InGeTe3 in R-3, antimony-for-tellurium substitution (Sb_Te), in the growth limit that most favours this defect by r2SCAN+rVV10 with HSE06 band edges => formation energy for E_F in the middle of the band gap 0.85 eV
RhSbS in Pca21, temperature: 600 K by r2SCAN meta-GGA => cubic anharmonic force as a percentage of the harmonic force at classical thermal displacements 18, percent of heat-carrying phonon scattering due to four-phonon processes 5, wave-like tunneling share of κ_L in percent 1
PtPdMo in Pmmn by r2SCAN meta-GGA => reflectivity for light of wavelength 450 nm 65 %, reflectivity for light of wavelength 550 nm 61 %, reflectivity for light of wavelength 633 nm 61 %, reflectivity for light of wavelength 650 nm 61 %
γ-GeSe by BEEF-vdW (remark: doubtful: it relaxed to a cell whose proportions differ from the given one's by over 8%) => V/N 27.3 Å³/atom [experiment: GeSe (Pnma): volume 22.91 Å³/atom (diffraction)]
ordered In0.25Al0.75Te in P63mc by r2SCAN+rVV10 and r2SCAN (remark: signs depend on the cell's orientation) => piezoelectric coefficient d15 -3.0 pC/N, piezoelectric coefficient d31 0.1 pC/N, piezoelectric coefficient d33 -3.3 pC/N
WScB4 in P6/mmm by r2SCAN meta-GGA => average QTAIM charge of Sc 1.51 e, average QTAIM charge of W 1.19 e, average QTAIM charge of B -0.68 e
CsCl-type NdCd(110) contact to monoclinic Y2Si2O7(110) by r2SCAN+rVV10 with HSE06 band edges (remark: this method failed a lab check: a barrier's change between two metals on one substrate; 4f levels left out) => electron barrier height 1.57 eV, hole barrier height 5.05 eV
CdPrCsSe3 in Cmcm by DFT (PBEsol) => formation energy from the elements -1.34 eV atom⁻¹
In2CuS3Cl in R-3m by r2SCAN meta-GGA => electron eff. mass (ab plane) 0.21 m0, electron effective mass along c 0.35 m0
Cu3LaP2 in C2/m by r2SCAN meta-GGA => σ_abs/V for a small spherical nanoparticle in water at λ = 400–700 nm 12 μm²/μm³, σ_abs/V for a small spherical nanoparticle in water at λ = 700–1350 nm 4.3 μm²/μm³
Fe2TmSi2 in I4/mmm by r2SCAN meta-GGA => G 71.4 GPa, Young's modulus 182 GPa, Poisson's coefficient ν 0.27, D_calc 7.37 g/cm3, bulk modulus (K) 134 GPa, universal elastic anisotropy index 0.69
ordered Ba0.75Sr0.25Mg2 in P3m1 by r2SCAN meta-GGA => lightness (L*) 82, CIE 1976 a* coordinate 4, yellowness (b*) 2, C* value in CIELAB color space 5
VCrCl4 in C2/c by r2SCAN+U => E_above_hull 7 meV/atom, D_calc 2.93 g/cm3
FeSrN3 in Cmcm by r2SCAN meta-GGA => nearest-neighbour spacing d(N–N) 1.23 Å, minimum Fe–N interatomic distance 1.80 Å, minimum Sr–N interatomic distance 2.69 Å
Ti2Hf3N6 (131) surface in C2/m by r2SCAN meta-GGA => specific surface energy 1.30 J m⁻²
AlCuIBr3 in P1 by r2SCAN+rVV10 => hole effective mass m_h* at 3° to the [1−10] axis 2.7 m0, hole effective mass perpendicular to the ab plane 10 m0, hole effective mass m_h* at 4° to the [110] axis 17 m0
Nb3WTe7Se in R3m by HSE06 hybrid DFT => maximum absolute site-projected moment within Nb spheres 0.67 μ_B
perovskite MgKF3, lithium-for-magnesium substitution (Li_Mg), in the growth limit that most favours this defect by r2SCAN with HSE06 band edges (remark: further charges may be stable) => energy of formation for net charge -1 with the electron chemical potential at the VBM 3.15 eV
CsNa2Hg2F7 in I4/mmm by r2SCAN meta-GGA => V/N 16.7 Å³/atom
Ga4SnSb2Te in Cm by DFT-LDA (remark: doubtful: it includes the strain energy of another functional's geometry) => energy relative to the ordered I-42m structure 26.45 meV/atom
AlFeLa2O6 (10-11) surface in R-3, outermost layer O, subsurface a half layer of Al and LaO by r2SCAN+U => specific surface energy 1.76 J m⁻²
tetragonal W2B(001) contact to kesterite Cu2ZnSnS4(100) by r2SCAN+rVV10 with HSE06 band edges (remark: this method failed a lab check: a barrier's change between two metals on one substrate) => electron barrier height 0.55 eV, hole barrier height 0.78 eV
C6H4Ag2AsNO6 in P21 by r2SCAN+rVV10 => average QTAIM charge of Ag 0.65 e, average QTAIM charge of C 0.11 e, average QTAIM charge of As 2.50 e, average QTAIM charge of O -0.96 e, average QTAIM charge of N 0.30 e, average QTAIM charge of H 0.24 e
Au3Pd4Fe in P4/mmm by r2SCAN meta-GGA => density of states at the Fermi energy including spin-orbit interaction 0.50 per eV per atom